Computed values

formula  symmetry  case  theory  remark  result  measured
monoclinic GeSiS3  P21/c, #14  at 300 K  r²SCAN+rVV10  -  median speed (heat carriers along the worst direction) 1.6 km/s; median lifetime (heat carriers along the worst direction) 29 ps  -
film of Al(100) on AcCl3(10-11)  -  -  r²SCAN+rVV10  this method failed a lab check: work of separation  work of separation 0.19 J/m²  -
monoclinic gold gallium sulfide (AuGaS2)  Cc, #9  -  r2SCAN  -  mean longitudinal polar phonon 33 meV  -
rhombohedral K2Cd(SeO3)2  R-3m, #166  CB electrons  r²SCAN + SOC  -  highest power factor over relaxation time (300 K) 12 ×10¹⁰ W/(m K² s); highest power factor over relaxation time (600 K) 21 ×10¹⁰ W/(m K² s); highest power factor over relaxation time (900 K) 26 ×10¹⁰ W/(m K² s)  -
CePt2B  P6222  (0001) surface, ending in half a plane of B over CePt2  r2SCAN  -  work function 3.57 eV  -
tetragonal calcium copper aluminum germanide (Ca2Cu4AlGe3)  P-4m2, #115  -  r2SCAN  -  formation energy -0.39 eV per atom  -
Sc5SiSe5  C2/m  -  r2SCAN  -  calculated band gap 0.00 eV  -
Sr2RuAgN  P4/mmm  -  PBEsol  -  resistivity times mean free path, ρλ (in the basal plane) 46.21 10⁻¹⁶ Ω m²; resistivity times mean free path, ρλ (along c) 7.293 10⁻¹⁶ Ω m²; Poisson's ratio (Hill average) 0.278; longitudinal speed of sound in a polycrystal 4.477 km/s; transverse speed of sound in a polycrystal 2.482 km/s; elastic Debye temperature 295.7 K  -
Hg2Cd3SSe4  R3m  -  PBEsol  -  volume 27.8 Å³ per atom  -
tetragonal zinc aluminum tin antimonide (ZnAl2SnSb4)  I-42m, #121  -  HSE06  -  lowest optical phonon at the zone centre (negative if imaginary) 60.23 cm⁻¹  -
ScNbO4  I41/a  on the lattice of LuNbO4  r2SCAN  -  calculated band gap 3.77 eV  ScNbO4 (P2/c): optical gap 4.8 eV (from a fit with excitons, not a Tauc plot, at room temperature, by diffuse reflectance, on a powder)
cubic lithium hexahydridoplatinate(IV)  Fm-3m, #225  Ca dopant on a Li site, in equilibrium with the phases into which the crystal would decompose  r²SCAN with HSE06 band edges  -  formation energy with Fermi level at valence band top (charge +1) -3.00 eV; formation energy with Fermi level at valence band top (charge 0) 0.87 eV  -
tetragonal intermetallic V2In  I4/mmm, #139  -  r²SCAN+rVV10  -  resistivity times mean free path, ρλ (in the basal plane) 8.821 10⁻¹⁶ Ω m²; resistivity times mean free path, ρλ (along c) 50.38 10⁻¹⁶ Ω m²  -
rhombohedral titanium tantalum iron antimonide (TiTa4Fe6Sb5)  R3m, #160  -  r²SCAN+DMFT at 600 K with a fixed double counting, paramagnetic, with an assumed rate for phonons  -  resistivity at 600 K by DMFT 2400 μΩ cm  -
orthorhombic lead monosulfide  Cmcm, #63  missing S atom  r²SCAN+rVV10 with HSE06 band edges  further charges may be stable  transition level above valence band (+2/+1) 0.95 eV; transition level below conduction band (+2/+1) 0.66 eV; transition level above valence band (+1/0) 1.00 eV; transition level below conduction band (+1/0) 0.61 eV  -
orthorhombic strontium cobalt niobium oxide (Sr4CoNbO8)  Cmmm, #65  -  r2SCAN  -  energy of a vacancy of O in a face 4.03 eV  -